Simulation summary

Calculations on Pd (001) in contact with β-NaFeO2-structured LiGaO2 (010) with r²SCAN+rVV10 (remark: this method failed a lab check: a work of adhesion's change between two substrates) yield a reversible work per unit area to separate the interface into two free surfaces of 1.52 J m⁻², a metal–substrate work of adhesion W_a (not exceeding 2σ_metal) of 1.52 J m⁻² and a contact angle (CA) of 106 degrees.
With r2SCAN meta-GGA, we obtain for Y3Sc2Cu3 [Immm] a ρ (I ∥ a) at 300 K of 45 uOhm cm, an electrical resistivity along the b axis at 300 K of 46 uOhm cm and a c-axis resistivity at 300 K of 81 uOhm cm.
With r2SCAN meta-GGA, we obtain for LaCu5P3 [Cmcm] a magnetic moment per atom of 0.00 μB/atom.
Calculations on a disordered solid solution of (TixAl1−x)2O3 (x = 0.25) [P-1] with r²SCAN+U yield a V/N of 9.1 Å^3/atom.
With HSE06 hybrid DFT, we obtain for HfZrPtS6 [P3m1] (remark: doubtful: it includes the strain energy of another functional's geometry) an enthalpy of formation of -1.29 eV atom⁻¹.
Calculations on BaBi2O4 [C2/m] (300 K) with r²SCAN+rVV10 yield a κ_L along a of 0.94 W/mK, a lattice thermal conductivity along the b axis of 5.1 W/mK and a LTC along the c-axis of 1.3 W/mK.
Calculations on L12 Pu3Ga with r2SCAN meta-GGA yield a closest Pu–Ga contact distance of 3.26 angstrom and a Pu–Pu nearest-neighbor distance of 3.26 angstrom.
Calculations on a BeTe (110)/SnO (001) stack with r²SCAN+rVV10 with HSE06 band edges yield a valence band offset of BeTe with respect to SnO of -0.139 eV and a conduction band offset of BeTe with respect to SnO of 2.00 eV.
Calculations on Ba2LaAg5S6 [C2/m] (300 K) with r2SCAN meta-GGA yield a phonon frequency at which cumulative κ_lat reaches 50% of the total of 30 1/cm and a phonon frequency at which cumulative κ_lat reaches 90% of the total of 121 1/cm.
Calculations on LaNiGe [I4_1md] with r2SCAN meta-GGA yield a Re ε_r at 633 nm wavelength of -3.6 and an imaginary part of the relative permittivity at 633 nm of 14.
Calculations on Na3VO3Se [R3c] with r2SCAN meta-GGA yield an electron occupation of the 3d subshell per vanadium atom of 3.1, a centre of gravity of the occupied V 3d states with respect to the top of the valence band of -3.24 eV, an electron occupation of the 2p subshell per oxygen atom of 4.9, a centre of gravity of the occupied O 2p states with respect to the top of the valence band of -2.54 eV, an electron occupation of the 4p subshell per selenium atom of 5.0 and a centre of gravity of the occupied Se 4p states with respect to the top of the valence band of -0.57 eV.
With r²SCAN+rVV10, we obtain for LiCaI3 [P21/m] a DOS effective mass m_d* of the conduction band of 1.0 mₑ, a N_c at 300 K of 2.5e+19 per cm³, an energy of the next conduction band above the lowest one of 0.45 eV, a valence-band hole effective mass of 1.3 mₑ, a hole DOS effective mass of 1.7 mₑ and an effective density of states in the valence band at 300 K of 5.4e+19 per cm³.
Calculations on ZnGeAsP [R3m] (at 600 K) with r2SCAN meta-GGA yield a phonon frequency at which cumulative κ_lat reaches 50% of the total of 55 1/cm and a phonon frequency at which cumulative κ_lat reaches 90% of the total of 107 1/cm.
With PET-OMat-S (machine-learned potential), we obtain for SnGe2SeTe2 [Immm] a polycrystalline shear modulus in the Voigt-Reuss-Hill approximation of 20.28 GPa, a Young's modulus (Voigt–Reuss–Hill average) of 52.91 GPa, a ν (Hill average) of 0.304, a polycrystalline longitudinal sound velocity of 3.452 km/s, a v_t (polycrystal) of 1.831 km/s and a Debye temperature from elastic constants of 202.2 K.
Calculations on RbC6O2Br4 [P2_12_12_1] with r2SCAN meta-GGA yield an electric field gradient (EFG) V_zz at rubidium nuclei of 6.00 ×10²¹ V/m², a quadrupole asymmetry parameter for rubidium of 0.44, a modulus of the rubidium nuclear quadrupole coupling e²Qq/h of 19.4 MHz and a highest-frequency Rb NQR line of 10.0 MHz.
With r²SCAN+rVV10, we obtain for Ba3SbP [P2_1/c] a mean Bader basin volume V_Bader of Ba of 31.9 Å^3, a mean Bader basin volume V_Bader of Sb of 58.1 Å^3 and a mean Bader basin volume V_Bader of P of 43.8 Å^3.
With r2SCAN meta-GGA, we obtain for CeMgZn2 [Fm-3m] an electron occupation of the 5d subshell per cerium atom of 3.6, an occupied Ce 5d band centre relative to E_F of -2.09 eV, an electron occupation of the 4f subshell per cerium atom of 1.2, an occupied Ce 4f band centre relative to E_F of -0.43 eV, an electron occupation of the 3d subshell per zinc atom of 9.9 and an occupied Zn 3d band centre relative to E_F of -7.44 eV.
Calculations on Mn2O3F [Amm2] (300 K) with r²SCAN+U yield a phonon frequency at which cumulative κ_lat reaches 50% of the total of 117 1/cm and a phonon frequency at which cumulative κ_lat reaches 90% of the total of 264 1/cm.
With r2SCAN meta-GGA, we obtain for a dilute Cu impurity in Hf2TaNbC4 [R-3m] a ΔH_sol(Cu) of 3.06 eV, a solution energy of Cu referenced to its chemical potential at saturation of 3.06 eV, a change in crystal volume on incorporating a single copper impurity of 8.7 Å^3 and a ΔH_sol(saturation) − ΔH_sol(elemental reference) of 0.00 eV.
With r²SCAN + SOC, we obtain for Y2MgHfO6 [P2_1/c] a VB spin splitting of 0.00 meV, a coefficient α of the SOC-induced valence-band spin splitting of 0.00 eV Å, an energy separation of the spin-split conduction bands of 0.00 meV and a spin-splitting coefficient α_CB of 0.00 eV Å.
With HSE06 + SOC, we obtain for electrons in SnS2 [R-3m] a Seebeck coefficient α for a doping density of 1e+18/cm³ at 900 K of -670 μV/K, a Seebeck coefficient α for a doping density of 1e+19/cm³ at 900 K of -472 μV/K, a Seebeck coefficient α for a doping density of 1e+20/cm³ at 900 K of -275 μV/K and a Seebeck coefficient α for a doping density of 1e+21/cm³ at 900 K of -100 μV/K.
Calculations on Bi14PdBr16 [P-1] with r²SCAN+rVV10 yield a V/N of 34.5 Å^3/atom. Experiment gives it a volume of 35.04 Å³/atom (diffraction).
With r2SCAN meta-GGA, we obtain for YbFeNiGe2 [I-4m2] a computed band gap with SOC of 0.00 eV.
With r2SCAN meta-GGA, we obtain for Pd5ZnP [P4/mmm] a bare plasma frequency ω_pl of 4.69 eV, a root-mean-square Fermi velocity of 6.63 ×10⁵ m/s, an interconnect figure of merit ρλ of 15.5 ×10⁻¹⁶ Ω m², a smallest intraband plasma frequency of 4.43 eV, a maximum plasma energy ħω_p of 5.19 eV and a resistivity–mean free path product along the best axis of 12.1 ×10⁻¹⁶ Ω m².
Calculations on Ca2Pd2Bi [Immm] with r2SCAN meta-GGA yield a Fermi-level density of states of 0.37 per eV per atom.
With r2SCAN meta-GGA, we obtain for Fe5CoNi [Cm] a shortest Ni–neighbor distance in the first coordination shell of 2.467 angstrom and a maximum distance from Ni to its first-shell neighbors of 2.882 angstrom.
Calculations on LaPd2Ga [Pnma] with r2SCAN meta-GGA yield a computed band gap E_g of 0.00 eV.
With r2SCAN meta-GGA, we obtain for Sc10Bi3Te3 [P-62m] a Sc–Sc nearest-neighbor distance of 2.88 angstrom, a closest Sc–Te contact distance of 2.88 angstrom and a closest Sc–Bi contact distance of 2.91 angstrom.
With r2SCAN meta-GGA, we obtain for tetragonal scheelite bismuth vanadium tetraoxide (under biaxial strain of +0.8% in the (001) plane) a CBM effective mass of 1.15 mₑ.
With r2SCAN meta-GGA, we obtain for LaNiCu [P-6m2] a ρλ product along the least favorable axis of 17.0 ×10⁻¹⁶ Ω m².
Calculations on Ba8RhAu3 [C222] with r2SCAN meta-GGA yield a single-crystal elastic constant C11 of 23.4 GPa, a single-crystal elastic constant C12 of 8.1 GPa, a single-crystal elastic constant C13 of 11.7 GPa, a single-crystal elastic constant C22 of 19.8 GPa, a single-crystal elastic constant C23 of 8.1 GPa and a single-crystal elastic constant C33 of 30.6 GPa.
With r2SCAN meta-GGA, we obtain for Y3Rh8Bi [R3m] an optical absorption per unit volume of a small spherical particle in water between 400 and 700 nm of 13 μm²/μm³ and an optical absorption per unit volume of a small spherical particle in water between 700 and 1350 nm of 2.9 μm²/μm³.